DFT results

Within r²SCAN, at 300 K with vibrations, Al9Ir3Th2 (space group Cmcm) is found to have a V(300 K) from r2SCAN with phonon contributions of 17.31 Å3/atom.

ZnV2O6 (zinc metavanadate) (space group Pbcn) was studied in r²SCAN, at 300 K with vibrations, where its V(300 K) from r2SCAN with phonon contributions equals 10.15 Å3/atom. When ZnV2O6 (C2) is measured, the volume is 11.07 Å³/atom (diffraction).